Calculated properties

Within HSE06 hybrid DFT, ThRhAs (F-43m) is found to have a volume of 22.5 Å³ per atom. Within r2SCAN+rVV10, half-Heusler TiPtSn is found to have a lattice thermal conductivity along a at 300 K by the Boltzmann equation in r2SCAN of 19.88 W/(m K), a lattice thermal conductivity along b at 300 K by the Boltzmann equation in r2SCAN of 19.88 W/(m K), a lattice thermal conductivity along c at 300 K by the Boltzmann equation in r2SCAN of 19.88 W/(m K), a free path beyond which half of the heat is carried at 300 K by the Boltzmann equation in r2SCAN of 162.1 nm, a mean lattice thermal conductivity with one isotope of each element at 300 K by the Boltzmann equation in r2SCAN of 20.43 W/(m K) and a share of the heat-carrying phonons' scattering that is by four-phonon collisions in r2SCAN with dispersion forces at 300 K of 4.32 %. Pb$_{2}$SnO$_{4}$ (lead-tin yellow type I) (Pnma) was studied in GGA-PBEsol, where its formation energy equals -1.24 eV per atom. BaAuF$_{6}$ (P-1) was studied in r2SCAN meta-GGA, where its sizes of spin moments (with spin-orbit coupling, Au) equals 0.39 μB. Within r2SCAN meta-GGA, ZrTa$_{2}$Tl (Cmcm) (spin-paired calculation) is found to have a calculated band gap of 0.00 eV. TiNbVW (F-43m) (biaxial ε$_{∥}$ = -1.5%, (001) plane) was studied in vdW-DF3-opt2, where its lowest optical phonon at the zone centre (negative if imaginary) equals 158.2 cm⁻¹. Mn$_{2}$CrO$_{4}$ (C2/c) was studied in HSE06 hybrid DFT, where its formation energy equals -2.13 eV per atom. Within r2SCAN meta-GGA, Ca$_{2}$PdZn$_{3}$Ga$_{4}$ (P-4m2) is found to have an electrons per atom (filled shells, Ga 4p) of 2.9 and a band centre from the Fermi level (filled shells, Ga 4p) of -2.74 eV. Sr$_{3}$LaFe$_{4}$O$_{12}$ (Im-3m) was studied in r2SCAN+U, where its reflectance (450 nm) equals 25 %, its reflectance (550 nm) equals 18 %, its reflectance (633 nm) equals 15 % and its reflectance (650 nm) equals 14 %. hexagonal iron germanide (P6/mmm) was studied in r2SCAN meta-GGA (remark: the magnetic order is undecided), where its largest atomic moment equals 2.34 μB, its magnetisation equals 0.00 T, its size of the spin polarisation at Fermi level equals 0.00 % and its lead of parallel spins over the best other order equals -0.7 meV per magnetic atom. Measurements on it find an ordered moment of 1.7 μB (for Fe, roughly). Measurements on FeGe (cubic B20, P213) find a saturation moment per atom of 0.5 μB. Within r2SCAN+rVV10 shifted to the HSE06 gap, Tl$_{2}$TeF (C2/m) is found to have a calculated onset above band gap of 0.39 eV, an onset of direct absorption at 10 per μm of 2.01 eV, a direct absorption at 589 nm of 11 per μm and an efficiency of an ideal solar cell 0.5 μm thick by direct absorption of 19.1 %. Mg5(BO3)3F (Pnma) was studied in r2SCAN meta-GGA, where its highest phonon frequency equals 1423 cm-1, its highest longitudinal phonon frequency at gamma equals 1423 cm-1, its mean phonon frequency equals 522 cm-1, its Debye temperature of the mean phonon frequency equals 1002 K, its widest phonon gap equals 229 cm-1 and its zero point energy equals 97.1 meV/atom. Within GGA-PBEsol, B20 PtAl (ε = +3.6% along [111], all other strain components zero) (remark: without LO-TO splitting) is found to have a highest zone-center phonon of 325 cm⁻¹. LuTa$_{3}$O$_{9}$ (Pnma) was studied in r2SCAN shifted to the HSE06 gap, where its onset of direct absorption at 1 per μm equals 4.74 eV, its calculated onset above band gap equals 0.46 eV, its onset of direct absorption at 10 per μm equals 5.13 eV, its direct absorption at 589 nm equals 0.00 per μm and its efficiency of an ideal solar cell 0.5 μm thick by direct absorption equals 0.0 %. Within Stillinger-Weber (force field), ordered ZnS$_{0.2}$Se$_{0.8}$ (R3m) is found to have a lowest optical phonon at the zone centre (negative if imaginary) of 46.88 cm⁻¹. Within r2SCAN meta-GGA, In5GaAs3Bi3 (P3m1) is found to have a calculated band gap of 0.00 eV.